compound & space group & system & theory & remark & result & measured \\
\hline
WMo$_3$S$_4$Se$_4$ & R3m, #160 & 2D sheet, 2 layers & PBE+D3(BJ) & - & cleavage energy 0.62 J m-2 & - \\
TaZr$_2$C$_2$N & P$\bar{3}$m1, #164 & - & LDA & - & volume per atom 11.6 Å³ per atom & - \\
Y2Zn2Al & Immm & wavelength: 300, thickness: 10 & PBE & - & lowest principal plasma energy 2.94 eV; 300 nm reflectivity 49 %; Q$_{LSP}$ (−ε′/ε″) at 300 nm 0.27; CIELAB L* 78; a* (redness/greenness) 2; CIE 1976 colour parameter b* 10 & - \\
BaTeO3 & R3m & - & r2SCAN & without LO-TO splitting & top zone-centre optical mode 643 cm^-1 & BaTeO3 (P21/m): highest zone-centre phonon = 750 cm⁻¹ (infrared absorption) \\
CaCN$_2$ & R$\bar{3}$m, #166 & - & GW (G0W0@PBEsol) & - & calculated direct band gap 6.149 eV & - \\
Ga$_3$BP$_4$ & P$\bar{4}$3m, #215 & - & PET-OMAD-S (machine-learned potential) & - & shear modulus (VRH average) 52.93 GPa; Hill Young's modulus E$_H$ 134.2 GPa; highest Γ-point phonon frequency of the simulation cell 580.2 cm^-1; excess enthalpy over a mechanical mixture of F$\bar{4}$3m BP and F$\bar{4}$3m GaP 123.0 meV per atom; Poisson's ratio ν$_H$ in the Hill approximation 0.268; estimated Vickers hardness (empirical correlation) 7.993 GPa & - \\
WVO$_2$Cl$_4$ & C2/c, #15 & - & r2SCAN+U & - & calculated E$_g$^dir 0.73 eV & - \\
SnZr & Fm$\bar{3}$m, #225 & - & a learned potential, on a structure that the potential relaxed and DFT didn't & - & volume of the MLFF-optimized structure without DFT optimization 24.14 Å³ per atom; formation energy from a machine-learning potential on its own relaxed structure without DFT relaxation -0.426 eV atom⁻¹; MLIP energy above competing phases (MLIP-relaxed structure, no DFT relaxation) 230 meV per atom & - \\
TlTbLi$_2$ & Fm$\bar{3}$m, #225 & temperature: 300 & a constant relaxation time in r2SCAN & - & Seebeck coefficient S at 300 K and zero doping -18 μV K⁻¹ & - \\
Mg$_2$BaSb$_2$ & P$\bar{3}$m1, #164 & - & r2SCAN+rVV10 & - & ε$_s$ 14.3 & - \\
B2 ZnAu & - & - & LDA & - & calculated band-gap energy 0.00 eV & band gap = 0 eV (CsCl type, a metal, no gap) \\
NiSiB$_2$O$_6$ & R$\bar{3}$, #148 & - & r2SCAN+U & - & crystal density 4.20 g/cm3; energy above the convex hull of competing phases 47 meV per atom & - \\
halite (NaCl) & - & +0.75% biaxial strain in the (001) plane & PBEsol & doubtful & min. optical phonon freq. at Γ (imag. as negative) 160.1 cm^-1 & - \\
Ti2CuAg & P4/mmm & - & vdW-DF & - & average DOS within approximately ±0.2 eV of the Fermi level 1.404 states/eV per atom & - \\
CrBiO$_3$ & R32, #155 & -3% uniaxial strain along [0001], other dimensions held & PBEsol & without LO-TO splitting & top zone-centre optical mode 624 cm^-1 & - \\
BaRh4Sb12 & Im-3 & - & a learned potential, quasi-harmonic to first order, on a structure that the potential relaxed and DFT didn't & - & average linear thermal expansion coefficient at 300 K (machine-learning potential) 8.4 ppm/K; mean linear thermal expansion coefficient from 300 to 1000 K predicted by a machine-learning potential 8.7 ppm/K; Grüneisen γ (300 K, ML potential) 1.46; thermal pressure coefficient αK_T at 300 K (MLIP) 2.42 MPa/K; lattice thermal expansion coefficient (1/a)(da/dT) at 300 K with an ML potential 8.4 ppm/K; linear thermal expansivity parallel to b at T = 300 K (machine-learned force field) 8.4 ppm/K & - \\
SrN$_6$ & I422, #97 & - & r2SCAN & - & r2SCAN electronic dielectric constant 2.84 & - \\
Sr2ZrCl8 & P-1 & - & r2SCAN+rVV10 & - & energy above the convex hull of competing phases 36 meV per atom & - \\
rhombohedral Sb & R-3m & +1% uniaxial strain along [1-100] & PBE+D3(BJ) & - & elastic strain energy 0.485 meV per atom; axial stress under uniaxial loading (tensile positive) 0.542 GPa & - \\
WHfB$_4$ & Immm, #71 & wavelength: 633, thickness: 10 & PBEsol, from the optical spectrum & - & free-carrier plasma energy 6.77 eV & - \\
kyawthuite (BiSbO$_4$) & - & - & DD-r2SCANH with spin-orbit coupling & - & calculated band-gap energy 4.94 eV & - \\
rock-salt BaTe & Fm-3m & - & PBEsol & - & a-axis length 6.943 Å; crystal density 5.258 g/cm3; mean nearest-neighbour distance 3.472 Å; Te–neighbour distance averaged over the 6 closest atoms 3.472 Å & a = 6.986 Å (NaCl type), density = 5.13 g/cm³ (298 K) \\
rhombohedral GeSe & R3m & - & HSE06@PBE & doubtful: the step to a band edge, which was taken from another method's bands, may not hold here & calculated band-gap energy 0.29 eV & GeSe (orthorhombic): band gap = 1.2 eV (approximate value) \\
zinc-blende CdS & F$\bar{4}$3m, #216 & - & PBE & - & calculated direct band gap 1.032 eV & band gap = 2.4 eV (sphalerite) \\
AuNa$_2$RbO$_2$ & Pnnm, #58 & - & r2SCAN & - & crystal density 5.31 g/cm3; energy above the convex hull of competing phases -17 meV per atom; cohesive energy 3.19 eV atom⁻¹ & - \\
KCoO2 & I-42d & - & r2SCAN+U & - & net magnetization 0.00 μB per atom & - \\
rock-salt AgBr & - & at 2 GPa & PET-OMAD-S (machine-learned potential) & - & bulk modulus B$_0$ 60 GPa & AgBr (Fm-3m) at ambient pressure: bulk modulus = 40.6 GPa \\
BiScPo$_3$ & C2/m, #12 & - & HSE06 & - & calculated band-gap energy 0.67 eV & - \\
Li2MgCd & F-43m & - & r2SCAN & - & volume per atom 19.2 Å³ per atom & - \\
Ta & Im$\bar{3}$m, #229 & - & PBE & - & average DOS within approximately ±0.2 eV of the Fermi level 1.352 states/eV per atom; average band velocity magnitude at E$_F$ 5.868 10⁵ m/s; orientationally averaged unscreened plasma frequency 8.725 eV; orientation-averaged ρλ product 4.279 10⁻¹⁶ Ω m² & plasma energy = 7.2 eV (295 K, Drude fit) \\
BeFeMn$_3$B$_3$ & Pm, #6 & - & r2SCAN & - & crystal density 6.37 g/cm3; energy above the convex hull of competing phases 56 meV per atom; cohesive energy 4.93 eV atom⁻¹; electronic density of states at the Fermi level N(E$_F$) 0.22 per eV per atom & - \\
2H-PbI2 & P-3m1 & - & HSE06 & - & calculated band-gap energy 2.93 eV & band gap = 2.55 eV (a direct gap, at about 4 K, from the exciton series) \\